DFT results

Li2Hg2TeO6 (space group C2/m, monoclinic); r²SCAN; E_above_hull: 37 meV/atom; cohesive energy: 3.32 eV atom⁻¹; crystal density: 7.27 g/cc; DFT+SOC formation energy: -1.185 eV atom⁻¹
Mg2SnF6 (space group C2/c, monoclinic); a hybrid's calculation of manganese's light (HSE06 ΔSCF on r2SCAN+U's structure, scaled to measurement); luminescence energy of divalent manganese: 2.157 eV
Sr3W2O9 (space group C2/c), O vacancy, site 8f at 0.16 0.01 0.41, in the growth that favours it most; r2SCAN with HSE06 band edges (remark: further charges may be stable); defect formation enthalpy with the Fermi energy at midgap: -1.39 eV
BiMgCo3O8 (space group R-3m, rhombohedral); r2SCAN+U; density of states effective mass for electrons: 1.0 m_e; conduction-band effective DOS at 300 K: 2.7e+19 cm⁻³; ΔE to next CB: 2.56 eV; hole effective mass: 4.2 m_e; hole density-of-states effective mass: 14 m_e; NV (300 K): 1.3e+21 cm⁻³
BaEu2ZnO5 (space group Pnma, orthorhombic); r²SCAN; formation energy per atom: -2.75 eV atom⁻¹
zirconium dodecaboride (111) with a ruthenium dioxide (101) overlayer; r2SCAN+rVV10; interfacial work of separation: 3.95 J/m2; shortest interfacial contact distance: 1.45 Å
Ba2Ag4In3Sn (space group P-4m2, tetragonal), (112) slab, In termination above Ag; r²SCAN; work function Φ: 3.33 eV
GaSe, ultrathin sheet, bilayer, 180° twist, Se above subsurface Se; HSEsol; calculated direct gap Eg,dir: 2.235 eV
Na3CuAs3 (space group C2/m, monoclinic); HSE06; calculated bandgap energy: 0.00 eV
Fe4Pt5 (space group I4/mmm, tetragonal); v2-sregTM; magnetization M: 1.54 μ_B/atom
Ti2Ta2Ru3Cu (space group R3m, rhombohedral), (11-20) slab, 10.9 Å thick; r²SCAN; specific surface energy: 2.25 J/m2
TlAg2AsSe4 (space group I222, orthorhombic); r2SCAN+rVV10; cell volume per atom: 25.8 A^3/atom
21.2In2O3–42.4SnO2–36.4MgO glass (mol%); r2SCAN+rVV10 (remark: a learned potential made the glass); volumetric mass density: 5.93 g/cc
CsPO2N2H4 (space group P4_32_12, tetragonal); r²SCAN; valence-band hole effective mass within the ab plane: 4.0 m_e; c-axis hole mass mh,c: 2.4 m_e
VFeRuAl (space group F-43m); r²SCAN; V root mean square displacement (1D RMSD) at 298 K: 0.056 Å; Fe root mean square displacement (1D RMSD) at 298 K: 0.055 Å; Ru root mean square displacement (1D RMSD) at 298 K: 0.049 Å; Al root mean square displacement (1D RMSD) at 298 K: 0.060 Å
CsEuS2 (space group P6_3/mmc, hexagonal); r2SCAN+rVV10; resistivity–mean free path product along the worst axis: 283 ×10⁻¹⁶ Ω m²; spin polarization of the current: 100 %
Ni3InSn2 (space group P6/mmm), Pb substituting for In, 1 in 6; optB86b-vdW; mean density of states in a window of roughly ±0.4 eV centred on EF: 0.469 states/eV per atom
PtRh (space group P-6m2, hexagonal); HSE06 (remark: without LO-TO splitting); highest phonon wavenumber at q = 0 (without LO–TO splitting): 213 cm-1
YAu2In2 (space group I4/mmm); AM05; mean density of states in a window of roughly ±0.2 eV centred on EF: 0.472 states/eV per atom
Sc3In3TiS8 (space group R-3m, rhombohedral); r²SCAN; shear modulus G: 29.3 GPa; Young's modulus: 71.8 GPa; Poisson's ratio σ: 0.23; crystal density: 3.76 g/cc; bulk modulus under hydrostatic loading: 43.0 GPa; Ranganathan–Ostoja-Starzewski anisotropy index: 0.67
Ru2VO5 (space group P2_1/c, monoclinic); r2SCAN+U; cell volume per atom: 10.2 A^3/atom
TmSCl (space group Pmmn); r2SCAN+rVV10 (remark: 4f levels left out); E_above_hull: 0.0 meV/atom; crystal density: 5.15 g/cc
C9H17NO6 (space group P2_1, monoclinic); r2SCAN and r2SCAN+rVV10; optical dielectric constant: 2.50; ionic dielectric constant: 1.72; refractive index n: 1.58; optical anisotropy Δn: 0.083; reflectivity below the band gap: 0.050; electronic polarizability αe: 20.1 Å³ per formula unit
Al2Mo3O12 (space group Pbcn), interstitial H, in the growth that favours it most; r2SCAN with HSE06 band edges; formation energy at the VBM for charge state +1: -2.22 eV; formation energy at the VBM for charge state 0: 1.63 eV; formation energy at the VBM for charge state -1: 6.41 eV